Simulation summary

Calculations on electrons in RbBe2(BO3)F2 (R-3c) with HSE06 + spin-orbit coupling yield a highest power factor normalised by the relaxation time at 300 K of 3.1 ×10¹⁰ W/(m K² s), a highest power factor normalised by the relaxation time at 600 K of 9.5 ×10¹⁰ W/(m K² s) and a highest power factor normalised by the relaxation time at 900 K of 17 ×10¹⁰ W/(m K² s).
With r²SCAN+rVV10, we obtain for Ia-3 In<sub>2</sub>O<sub>3</sub>(110) on top of F-43m BeSe(110) a work of separation of 2.09 J/m^2, a shortest film–substrate distance of 1.55 angstrom and an interface dipole Δ of -1.69 eV.
With r2SCAN meta-GGA, we obtain for α-Hf<sub>2</sub>O<sub>9</sub>P<sub>2</sub> (C2/m) a m<sub>e</sub>* at 2° from the (100) plane normal of 1.1 mₑ, an electron mass parallel to the b-axis of 1.3 mₑ and an electron effective mass at 2° from the c axis of 16 mₑ.
With r²SCAN+U, we obtain for Br<sub>12</sub>PPu<sub>7</sub> (R-3) a ΔH<sub>f</sub> of -1.84 eV/atom.
With r²SCAN+rVV10, we obtain for Ga<sub>4</sub>KO<sub>8</sub>Rb<sub>3</sub> (P2<sub>1</sub>2<sub>1</sub>2<sub>1</sub>) a ΔH<sub>f</sub> of -2.06 eV/atom.
Calculations on beta-Sn (+1.5% [100] uniaxial strain) with DFT (PBEsol) yield a lowest zone-centre optic mode frequency (negative when imaginary) of 41.67 cm-1.
Calculations on BiGa<sub>3</sub>Pd<sub>4</sub>Sr<sub>2</sub> (P-4m2) with r2SCAN meta-GGA yield a volume per atom of 21.3 Å^3/atom.
With r2SCAN meta-GGA, we obtain for In<sub>2</sub>S<sub>3</sub> (C2/m) a volume per atom of 23.2 Å^3/atom. Experiment gives In2S3 (R-3c) a volume of 21.83 Å³/atom (diffraction).
With HSE06 hybrid DFT, we obtain for Fe2CoNiN (P4/mmm) a computed energy band gap of 0.00 eV.
Calculations on CsSSe<sub>2</sub>SiTl (C2/m) with r²SCAN+rVV10 yield a distance to the convex hull of 0.0 meV/atom, an E<sub>coh</sub> of 3.68 eV/atom, a theoretical density of 4.84 g cm⁻³ and a SOC-corrected formation energy of -0.919 eV/atom.
With r2SCAN meta-GGA, we obtain for La<sub>2</sub>O<sub>5</sub>Se<sub>2</sub>Ta<sub>2</sub> (I4/mmm) a stiffness matrix element C<sub>11</sub> of 243 GPa, a stiffness matrix element C<sub>12</sub> of 88.8 GPa, a stiffness matrix element C<sub>13</sub> of 50.9 GPa, a stiffness matrix element C<sub>33</sub> of 127 GPa, a stiffness matrix element C<sub>44</sub> of 34.7 GPa and a stiffness matrix element C<sub>66</sub> of 82.7 GPa.
With r2SCAN meta-GGA, we obtain for PtSc<sub>3</sub>Zn (Cmcm) a computed energy band gap of 0.00 eV.